Electron affinity
- sulfur: 2.08 eV
- gold: 2.31 eV
- copper: 1.24 eV
- neon: no stable anion
- nitrogen: no stable anion
- tungsten: 0.82 eV
- scandium: 0.18 eV
- zinc: no stable anion
- boron: 0.28 eV
- yttrium: 0.31 eV